Calculated properties

With HSE06, we obtain for triclinic CsSe₃ [P1̄, triclinic] a computed band gap of 1.80 eV. With r2SCAN, we obtain for tetragonal KLiHgS₂ [I4̄m2, tetragonal] a computed band gap of 1.43 eV. With HSE06, we obtain for CsNaHfSe3 [Cmcm] a computed band gap of 2.45 eV. With HISS, we obtain for orthorhombic TaNb₂ [Cmcm, orthorhombic] a computed band gap of 0.00 eV. Calculations on In2Zr2Se3S3 [Pm] with SCAN+rVV10 yield a computed band gap of 0.00 eV. Calculations on orthorhombic barium zinc oxysulfide [Cmcm, orthorhombic] (r2SCAN-optimized structure) with HISS yield a computed band gap of 3.87 eV. As measured, BaZnOS (Cmcm) has a band gap of 3.9 eV (powder, diffuse reflectance). With HSE06+D3(BJ), we obtain for a 2D sheet of monoclinic WMo₄S₅Se₅ [Cm, monoclinic] (layer number N = 1) a computed band gap of 2.04 eV. With HSE06, we obtain for Ag2NiScF7 [Imm2] a computed band gap of 4.00 eV. With PBEsol, we obtain for tetragonal BaZnCd₆ [P4/mmm, tetragonal] (+2% equibiaxial strain in (110), other strain components zero) a computed band gap of 0.00 eV. With HSE06, we obtain for inverse spinel cadmium stannate [Imma, orthorhombic] a computed band gap of 1.86 eV. Calculations on trigonal Co₂AgAl [P3m1, trigonal] with HSE06 yield a computed band gap of 0.00 eV. With r²SCAN+rVV10, we obtain for Al(C4O4)(OH)·3H2O [P-1] a computed band gap of 3.44 eV. With r2SCAN, we obtain for Ag2CuMgCl6 [P1] a computed band gap of 0.59 eV. Calculations on stannite-type Cu₂CdGeTe₄ with r²SCAN+rVV10 yield a computed band gap of 0.16 eV. Calculations on monoclinic Fe₂Co₃Mn₄ [C2/m, monoclinic] with PBEsol+DMFT yield a computed band gap of 0.00 eV. Calculations on monoclinic Sr₃Ga₂P₄ [C2/c, monoclinic] with HSE06 yield a computed band gap of 1.76 eV. With r2SCAN, we obtain for orthorhombic TaTi₃C₂Ge₂ [Pmm2, orthorhombic] (-0.8% uniaxial strain parallel to [001]) a computed band gap of 0.00 eV. Calculations on rhombohedral CaZnAsI [R3̄m, rhombohedral] with HSE06 yield a computed band gap of 1.51 eV. Calculations on tetragonal HfTiN₂S [I4mm, tetragonal] (-1% isotropic strain within the (001) plane) with LC-ωPBE+SOC yield a computed band gap of 6.54 eV. Calculations on tetragonal CsLiMgS₂ [I4̄m2, tetragonal] with HSE06 yield a computed band gap of 4.32 eV. Calculations on monoclinic manganese(III) phosphate [C2/c, monoclinic] with HSE06 yield a computed band gap of 3.31 eV. Calculations on VSbO4 [P21/c] with HSE06 yield a computed band gap of 2.56 eV. Calculations on PNSe [I212121] with HSE06 yield a computed band gap of 2.84 eV. With HSE06, we obtain for cubic copper vanadium selenide [P4̄3m, cubic] a computed band gap of 1.73 eV. With r2SCAN, we obtain for orthorhombic HfBi [Cmcm, orthorhombic] a computed band gap of 0.00 eV. Calculations on a (010) slab of orthorhombic Zr₃Ir₂NiZnAl₂ [Amm2, orthorhombic] (film thickness 18.3 Å) with HSE06 yield a computed band gap of 0.00 eV. With HSE06, we obtain for triclinic CsSn₂VBr₈ [P1̄, triclinic] a computed band gap of 1.85 eV. With HSE06, we obtain for Bi2AlS4Cl [C2/m] (at 1.5 GPa) a computed band gap of 2.60 eV. Calculations on orthorhombic SrGa₄S₇ [Pmn2₁, orthorhombic] with HSE06 yield a computed band gap of 3.77 eV. Calculations on monoclinic TlGaO₂Cl₂ [C2/c, monoclinic] with GW (G0W0 from r²SCAN) yield a computed band gap of 3.11 eV. Calculations on orthorhombic CeUPo₄ [Imm2, orthorhombic] with HSE06 yield a computed band gap of 0.00 eV. With BEEF-vdW, we obtain for tetragonal TiPtNiCd [I4̄m2, tetragonal] (fixed TiPtNiZn cell) a computed band gap of 0.00 eV.